r2SCAN predicts that Sr$_8$CuGa$_2$ (space group C2/m) has a net magnetic moment of 0.0 μB per atom. r2SCAN predicts that AgF (space group P6$_3$/mmc) has a net magnetic moment of 0.0 μB per atom. r2SCAN gives LaP6N12H4 (space group Aem2) a net magnetic moment of 0.0 μB per atom. r2SCAN+U gives GaCrF$_5$ (space group Immm) a net magnetic moment of 0.0 μB per atom. r2SCAN+rVV10 predicts that CsCl-type ScAu has a net magnetic moment of 0.0 μB per atom. r2SCAN gives TiCrMn2 (space group Fm-3m) a net magnetic moment of 0.2 μB per atom. r2SCANh predicts that Zn$_{11}$SnW$_{12}$O$_{48}$ (space group C2) has a net magnetic moment of 0.0 μB per atom. r2SCAN predicts that rhombohedral Pu3NaK4O8 (space group R-3m, No. 166) has a net magnetic moment of 0.8 μB per atom. r2SCAN gives Ba$_2$Zn$_3$Se$_5$ (space group I-4m2) a net magnetic moment of 0.0 μB per atom. r2SCAN gives Co$_3$PdNi$_2$ (space group P3m1) a net magnetic moment of 1.2 μB per atom. r2SCAN+rVV10 predicts that EuAg2Te2 (space group P-3m1) has a net magnetic moment of 1.4 μB per atom. RPBE gives Sc$_2$Al (space group P6$_3$/mmc) a net magnetic moment of 0.0 μB per atom. MS1 predicts that Ru$_2$Ir$_9$Co (space group P4/mmm) ((001) plane strained biaxially by -1.2%) (remark: doubtful) has a net magnetic moment of 0.1 μB per atom. MS-PBEl predicts that U$_2$CoS$_5$ (space group C2/c) ((001) plane strained biaxially by +4.5%) has a net magnetic moment of 0.6 μB per atom. r2SCAN+U gives TlMnZrF$_7$ (space group Cmcm) a net magnetic moment of 0.0 μB per atom. PBEsol predicts that TaPd$_2$Ni (space group P4/mmm) has a net magnetic moment of 0.1 μB per atom. r2SCAN+rVV10 predicts that MoO$_2$ (space group P6$_3$/mmc) has a net magnetic moment of 0.0 μB per atom. r2SCAN predicts that Sr2Ag2NiO2Se2 (space group I4/mmm) has a net magnetic moment of 0.2 μB per atom. r2SCAN gives D03 Fe$_3$Si a net magnetic moment of 1.6 μB per atom. Measurements on it find a saturation moment per atom of 1.2 μB (saturation magnetization). r2SCAN+rVV10 gives SrPb$_4$Bi$_5$Cu$_5$O$_{10}$Se$_5$ (space group P4/n) a net magnetic moment of 0.0 μB per atom. PBEsol predicts that K2MnH5 (space group P4/mmm) (remark: not the ground state) has a net magnetic moment of 0.0 μB per atom. r2SCAN gives LaNi$_2$P$_2$ (space group I4/mmm) a net magnetic moment of 0.0 μB per atom. PBEsol gives BaLaFeHfO$_6$ (space group I-4) (remark: not the ground state) a net magnetic moment of 0.5 μB per atom. r2SCAN predicts that Zr2WCo3 (space group R-3m) has a net magnetic moment of 0.0 μB per atom.